[r²SCANh] Ti3GeO8 (space group P2/m, monoclinic): high-frequency dielectric constant = 5.65, min. optical phonon freq. (Γ point) = 87 cm⁻¹, highest optical phonon frequency for q → 0 including the nonanalytic term = 845 cm⁻¹
[r²SCAN and r²SCAN+rVV10] MgHgTe2 (space group P-4m2): high-frequency dielectric constant = 7.91, ionic dielectric constant = 5.53, refr. index = 2.81, Δn = 0.092, sub-bandgap reflectance = 0.226, electronic polarizability αe = 22.7 Å³ per formula unit
[r²SCAN] Sn3O4 (space group Pbam): high-frequency dielectric constant = 5.30, ionic dielectric constant = 9.96, refr. index = 2.30, Δn = 0.444, sub-bandgap reflectance = 0.156, electronic polarizability αe = 16.3 Å³ per formula unit
[r²SCAN+U+rVV10 and HSE06] cobalt(II) tetrafluoroborate (Co(BF4)2) (space group C2/c, monoclinic): high-frequency dielectric constant = 1.91, ionic dielectric constant = 1.57, refr. index = 1.38, Δn = 0.047, sub-bandgap reflectance = 0.026, electronic polarizability αe = 6.91 Å³ per formula unit
[r²SCAN] Al(IO3)3 (space group P63): high-frequency dielectric constant = 3.77, ionic dielectric constant = 3.93, refr. index = 1.94, Δn = 0.089, sub-bandgap reflectance = 0.102, electronic polarizability αe = 21.2 Å³ per formula unit
[HSE06] cubic cesium manganese fluoride (space group Pm-3m, cubic): high-frequency dielectric constant = 2.47, refr. index = 1.57, Δn = 0.000, sub-bandgap reflectance = 0.049, electronic polarizability αe = 6.38 Å³ per formula unit [experiment: CsMnF3 (phase not stated): refractive index = 1.527 (298 K, mean index)]
[HSE06] berlinite (aluminum phosphate): high-frequency dielectric constant = 2.28, refr. index = 1.51, Δn = 0.009, sub-bandgap reflectance = 0.041, electronic polarizability αe = 5.55 Å³ per formula unit [experiment: electronic permittivity = 2.32 (in the basal plane, optical value quoted from Weber's handbook), refractive index = 1.524 (berlinite, at 589 nm)]
[HSE06] BaSrTeS (space group R3m, rhombohedral): high-frequency dielectric constant = 4.88, refr. index = 2.21, Δn = 0.011, sub-bandgap reflectance = 0.142, electronic polarizability αe = 18.7 Å³ per formula unit
[r²SCAN+U and HSE06] TiTa2O6 (space group P42/mnm): high-frequency dielectric constant = 7.93, ionic dielectric constant = 25.7, refr. index = 2.82, Δn = 0.748, sub-bandgap reflectance = 0.227, electronic polarizability αe = 17.7 Å³ per formula unit
[HSE06] gallium tantalate (GaTaO4) (space group C2/m, monoclinic): high-frequency dielectric constant = 3.73, refr. index = 1.93, Δn = 0.054, sub-bandgap reflectance = 0.101, electronic polarizability αe = 8.52 Å³ per formula unit
[HSE06] copper(II) iodate (Cu(IO3)2) (space group P21/m, monoclinic): high-frequency dielectric constant = 4.21, refr. index = 2.05, Δn = 0.237, sub-bandgap reflectance = 0.119, electronic polarizability αe = 15.6 Å³ per formula unit [experiment: Cu(IO3)2 (α, P21): refractive index = 1.94 (single crystal, at 589 nm, middle principal value)]
[HSE06] Cs2SrP2O7 (space group C2/c, monoclinic): high-frequency dielectric constant = 2.57, refr. index = 1.60, Δn = 0.030, sub-bandgap reflectance = 0.054, electronic polarizability αe = 17.1 Å³ per formula unit
[r²SCANh] lambda-tantalum pentoxide: high-frequency dielectric constant = 5.00, min. optical phonon freq. (Γ point) = 58 cm⁻¹, highest optical phonon frequency for q → 0 including the nonanalytic term = 976 cm⁻¹ [experiment: Ta2O5 (phase not stated): electronic permittivity = 4.84 (refractive index squared)]
[r²SCAN] Sr2PdO4 (space group Pbam, orthorhombic): high-frequency dielectric constant = 5.76, ionic dielectric constant = 7.34, refr. index = 2.40, Δn = 0.534, sub-bandgap reflectance = 0.169, electronic polarizability αe = 14.5 Å³ per formula unit
[HSE06] Sr2BiGaS5 (space group Cmc21): high-frequency dielectric constant = 6.10, refr. index = 2.47, Δn = 0.216, sub-bandgap reflectance = 0.179, electronic polarizability αe = 32.7 Å³ per formula unit
[r²SCAN] AgNb(AsO4)2 (space group P-3m1, trigonal) (remark: has imaginary modes): high-frequency dielectric constant = 4.02, refr. index = 2.01, Δn = 0.014, sub-bandgap reflectance = 0.112, electronic polarizability αe = 20.0 Å³ per formula unit, highest infrared-active longitudinal optical mode frequency = 1015 cm⁻¹
[HSE06] rhombohedral barium bismuthate: high-frequency dielectric constant = 6.99, refr. index = 2.64, Δn = 0.080, sub-bandgap reflectance = 0.204, electronic polarizability αe = 13.2 Å³ per formula unit [experiment: BaBiO3 (C2/m): electronic permittivity = 5.7]
[r²SCAN+U and HSE06] CaMnF5 (space group C2/c): high-frequency dielectric constant = 2.16, ionic dielectric constant = 3.65, refr. index = 1.47, Δn = 0.058, sub-bandgap reflectance = 0.036, electronic polarizability αe = 6.76 Å³ per formula unit
[HSE06] Na2Ca3Ta2O9 (space group R32, rhombohedral): high-frequency dielectric constant = 3.18, refr. index = 1.78, Δn = 0.057, sub-bandgap reflectance = 0.079, electronic polarizability αe = 22.5 Å³ per formula unit
[HSE06] PrP3O9 (space group C2221): high-frequency dielectric constant = 2.57, refr. index = 1.60, Δn = 0.052, sub-bandgap reflectance = 0.054, electronic polarizability αe = 14.6 Å³ per formula unit
[HSE06] TiMnPtAl (space group F-43m, cubic): high-frequency dielectric constant = 19.5, refr. index = 4.42, Δn = 0.000, sub-bandgap reflectance = 0.398, electronic polarizability αe = 11.2 Å³ per formula unit
[HSE06] elpasolite cesium sodium yttrium fluoride (space group Fm-3m, cubic): high-frequency dielectric constant = 2.17, refr. index = 1.47, Δn = 0.000, sub-bandgap reflectance = 0.037, electronic polarizability αe = 12.3 Å³ per formula unit
[HSE06] LaBi5O9 (space group Cm, monoclinic): high-frequency dielectric constant = 5.31, refr. index = 2.30, Δn = 0.084, sub-bandgap reflectance = 0.156, electronic polarizability αe = 36.0 Å³ per formula unit
[HSE06] strontium nickel niobate (Sr3NiNb2O9) (space group P-3m1, trigonal): high-frequency dielectric constant = 4.37, refr. index = 2.09, Δn = 0.022, sub-bandgap reflectance = 0.124, electronic polarizability αe = 24.2 Å³ per formula unit